Simulation summary

Crystal & Space group & System & Functional & Remark & Result & measured \\
\hline
La2Pt3CuZn4 & P-4m2, #115 & - & r2SCAN meta-GGA & - & ρ 10.4 g cm⁻³ & - \\
GdYI6 & C2 & - & r²SCAN+rVV10 & - & mean atomic volume 43.0 Å³ per atom & - \\
Mg3AuGa3Ge2 & P-62m, #189 & - & r2SCAN meta-GGA & - & shear modulus 29.7 GPa; E 78.6 GPa; Poisson's ratio 0.32; ρ 6.32 g cm⁻³; B 73.4 GPa; universal anisotropy index (5G_V/GR + KV/KR − 6) 0.65 & - \\
Ir4Zn3Si & I4/mmm, #139 & - & HSE06 hybrid DFT & - & bulk elastic modulus 248 GPa & - \\
silicon & - & aluminum substitutional (AlSi), in the growth that favours it most & r²SCAN with HSE06 band edges & - & defect formation energy at the valence band maximum (q = 0) 1.31 eV; defect formation energy at the valence band maximum (q = -1) 1.45 eV & - \\
C15H12N2O & P21, #4 & - & r²SCAN+rVV10 & - & mean Bader basin volume V_Bader of C 10.3 Å^3; mean Bader basin volume V_Bader of H 6.4 Å^3; mean Bader basin volume V_Bader of O 18.4 Å^3; mean Bader basin volume V_Bader of N 13.3 Å^3 & - \\
SrRhZn2 & R-3m, #166 & - & r2SCAN meta-GGA & - & average Bader charge of Sr 1.39 e; average Bader charge of Rh -1.15 e; average Bader charge of Zn -0.12 e & - \\
Ag2HgSnSe2S2 & Fmm2, #42 & - & r²SCAN+rVV10 & - & bulk/shear modulus ratio 4.45; speed of longitudinal sound waves 3.34 km s⁻¹; transverse elastic wave velocity vt 1.39 km s⁻¹; average elastic wave velocity vm 1.57 km s⁻¹; Debye temp. 158 K; κ_min 0.39 W/(m K) & - \\
rutile chromium dioxide & P42/mnm, #136 & - & AM05 & - & spin moment at the Cr site 1.71 μB & - \\
Cu2InAlSeS3 & P1, #1 & at 300 K & r2SCAN meta-GGA & - & a-axis lattice thermal conductivity 5.7 W/(m K); lattice thermal conductivity along the b axis 5.5 W/(m K); κph ∥ c 5.5 W/(m K) & - \\
Ni2CuSn & I4/mmm & -2% biaxial strain in the (001) plane & r2SCAN meta-GGA & - & min. optical phonon freq. at Γ (imag. as negative) 143.5 cm⁻¹ & - \\
barium nitride hydride & R-3m, #166 & nitrogen self-interstitial (N(i)) & HSE06 hybrid DFT & further charges may be stable & (+1/+2) thermodynamic transition level above the valence band edge 0.29 eV; (+1/+2) thermodynamic transition level below the conduction band edge 1.69 eV; (−1/+1) thermodynamic transition level above the valence band edge 1.09 eV; (−1/+1) thermodynamic transition level below the conduction band edge 0.89 eV & - \\
LaRh2O5 & Pnma, #62 & - & r2SCAN meta-GGA & - & Rh atomic magnetic moment μ(Rh) 0.25 μB & - \\
NaBi2IrO6 & P21/c, #14 & - & r2SCAN meta-GGA & - & Vzz at the Na nucleus 1.10 ×10²¹ V/m²; asymmetry parameter of the electric field gradient at Na 0.90; Na NQCC (absolute value) 2.76 MHz; Na NQR frequency ν_NQR (highest line) 1.55 MHz; Vzz at the Bi nucleus -31.2 ×10²¹ V/m²; asymmetry parameter of the electric field gradient at Bi 0.27 & - \\
zircon-type ScPO4 & I41/amd & C on O's site & r²SCAN with HSE06 band edges & further charges may be stable & number of unpaired electrons in the +4 charge state 0.00; number of unpaired electrons in the +2 charge state 0.00; number of unpaired electrons in the +1 charge state 1; number of unpaired electrons in the 0 charge state 2; number of unpaired electrons in the -1 charge state 1; number of unpaired electrons in the -2 charge state 0.00 & - \\
V4CrIr5 & P4/mmm, #123 & - & r2SCAN meta-GGA & - & mean atomic volume 13.7 Å³ per atom & - \\
La2CuSn3 & Cm, #8 & - & r2SCAN meta-GGA & - & saturation magnetization 0.014 T; spin polarization ratio at the Fermi level -9 % & - \\
La2NiGeO6 & P21/c & - & r²SCAN+U & - & mean atomic volume 11.8 Å³ per atom & - \\
Li2MgCrRe2B6P12 & P31m, #157 & (0001) slab, no spin & r2SCAN meta-GGA & may be polar & γ_surf 1.66 J/m2 & - \\
Mg2V2O7 & P-1 & neutral V vacancy, site 2i at 0.46 0.15 0.36, V-rich & r2SCAN meta-GGA & - & defect formation energy 11.62 eV & - \\
ZrCu4Ag & F-43m, #216 & - & r2SCAN meta-GGA & - & shear modulus 69.3 GPa; E 180 GPa; Poisson's ratio 0.30; ρ 9.03 g cm⁻³; B 152 GPa; universal anisotropy index (5G_V/GR + KV/KR − 6) 0.06 & - \\
TaPd8Zn2 & C2/m & - & r2SCAN meta-GGA & - & Zn NQCC (absolute value) 5.45 MHz; Zn NQR frequency ν_NQR (highest line) 1.61 MHz & - \\
LuScIn & P63/mmc, #194 & - & r2SCAN meta-GGA & - & mean atomic volume 24.4 Å³ per atom & - \\
Cs4SrSn3Se9 & R3, #146 & - & r²SCAN+rVV10 and r²SCAN & - & maximum thickness-shear-mode (TSM) coupling coefficient k² 0.4 %; highest transverse thin-film piezoelectric coefficient e31,f 0.11 C/m²; maximum piezoelectric energy-harvesting figure of merit (FOM) 0.15 GPa & - \\
Ni4Cu5Sn3 & P3m1, #156 & +0.5% biaxial strain in the (11-20) plane & HSE06 hybrid DFT & - & DOS within ~0.4 eV of EF 0.328 states/eV per atom; strain energy Es 0.472 meV atom⁻¹; mean in-plane stress (negative in compression) 1.107 GPa & - \\
MgZr3Ti2 & P4/mmm, #123 & - & PET-OMat-S (machine-learned potential) & without LO-TO splitting & highest optical phonon frequency at Γ 212 cm⁻¹ & - \\
KYb(BH4)4 & C2/c, #15 & - & r²SCAN and HSE06 & - & high-frequency relative permittivity 2.28; refractive index 1.51; optical birefringence 0.002; sub-bandgap reflectance 0.041; optical polarizability 17.7 Å³ per formula unit; highest polar LO phonon frequency 2592 cm⁻¹ & - \\
Sc4TiIn5 & P4/mmm, #123 & (110) slab, 8.8 Å film & DFT (PBEsol) & doubtful: two programs disagree under PBEsol & DOS within ~0.2 eV of EF 1.043 states/eV per atom; largest local spin magnetic moment μ_spin 0.472 μB & - \\
MgGeSe2 & P-3m1, #164 & - & r2SCAN meta-GGA & - & ∂Eg/∂p 4.0 meV/GPa; computed derivative of the band gap with respect to ln V -0.25 eV; computed slope of the minimum direct gap vs. ln(V/V0) -0.25 eV; B 63.4 GPa & - \\
Y3Rh & Pnma, #62 & (010) slab & r2SCAN meta-GGA & - & adsorption energy E_ads of O at the r2SCAN level -3.87 eV; adsorption energy E_ads of C at the r2SCAN level 1.66 eV; r2SCAN adsorption energy of C relative to that of O 5.523 eV & - \\
Ca2Mg3Ga2 & C2/m & - & r2SCAN meta-GGA & - & N_3d(EF) of Ca in states/(eV·Ca atom) 0.57; N_4s(EF) of Ga in states/(eV·Ga atom) 0.038; N_4p(EF) of Ga in states/(eV·Ga atom) 0.67 & - \\
hexagonal gallium phosphide & - & at 6 GPa & HSE06 hybrid DFT & - & lattice parameter a 3.770 Å; unit-cell edge length c 6.220 Å; ρ 4.368 g cm⁻³; mean nearest-neighbor separation 2.314 Å; shortest P–neighbor distance in the first coordination shell 2.314 Å; largest P–ligand distance in the first coordination shell 2.324 Å & GaP (P63mc): a = 3.842, c = 6.335 Å (nanostructure, synchrotron X-ray diffraction); GaP (cubic -43m, F-43m) at ambient pressure: density = 4130 kg/m³, or 4.13 g/cm³ \\